First electron affinity
- nitrogen: no stable anion
- oxygen: 141 kJ/mol
- fluorine: 328 kJ/mol
- neon: no stable anion
- sodium: 53 kJ/mol
- magnesium: no stable anion
- aluminum: 42 kJ/mol
- silicon: 134 kJ/mol
- phosphorus: 72 kJ/mol
- sulfur: 200 kJ/mol